Simulation summary

CaSn(BO3)2 [R-3]
functional: r2SCAN with independent particles and HSE06's gap, where absorption reaches 1 per μm
remark: by direct transitions alone, 0.40 eV above the indirect gap
photon energy at which absorption reaches 1 per μm: 6.31 eV

FeSi4As4 [P1], tin-for-arsenic substitution (Sn_As), Wyckoff site 1a, x = 0.33, y = 0.23, z = 0.77
functional: r2SCAN with HSE06 band edges
unpaired electrons (charge 0): 1
unpaired electrons (charge -1): 0.00

Mg2Al2Te2Se3 [P-3m1]
functional: a model fitted to full electron-phonon transport (PBEsol, on bands fitted to HSE06's, with spin-orbit coupling)
best power factor with holes, as a mean over directions, by a model fitted to full matrix elements: 1.6 μW/(cm K²)

EuIn2P2 [P63/mmc], (10-11) surface, ending in half a plane of EuIn2 over In
functional: r2SCAN+rVV10
work function: 3.57 eV

Na2Rh2GeSe6 [C2/m]
functional: r²SCAN
mean Bader charge (Na): 0.85 e
mean Bader charge (Rh): 0.39 e
mean Bader charge (Ge): 1.01 e
mean Bader charge (Se): -0.58 e

MgB2C2 [Cmce], inner-shell 2p electrons of Mg atoms, reference: magnesium, in space group 194
functional: r²SCAN
binding energy from the valence band top: 50.15 eV
binding energy shift: 0.65 eV
initial state part of the shift: -0.54 eV
screening part of the shift: 1.19 eV

WTiSiC3 [P3m1], (11-20) face, thickness t = 7.9 Å
functional: r2SCAN+SOC
work function: 4.10 eV

NbPd4Pt4 [I4/mmm]
functional: r²SCAN
nearest neighbours (Pt–Pt): 2.72 Å
nearest neighbours (Nb–Pd): 2.75 Å

chalcostibite CuSbS2, at 4 GPa
functional: GGA-PBEsol
lowest optical phonon at the zone centre (negative if imaginary): 26.59 cm⁻¹
mean lattice thermal conductivity at 300 K: 3.868 W/(m K)
mean lattice thermal conductivity at 300 K with a single isotope of each element: 3.885 W/(m K)
expt.: CuSbS2 (Pnma) at ambient pressure: thermal conductivity = 1.5 W/(m K) (300 K)

Cs2ReCl4F2 [C2/m]
functional: HSE
calculated least direct gap: 3.00 eV

K3Ag2AuCl6 [C2/m]
functional: r²SCAN
volume: 37.0 Å³ per atom

SrTe (100) deposited on ZnO (10-10)
functional: r2SCAN+rVV10 with HSE06 band edges
valence offset (film less substrate): 1.52 eV
conduction offset (film less substrate): 1.20 eV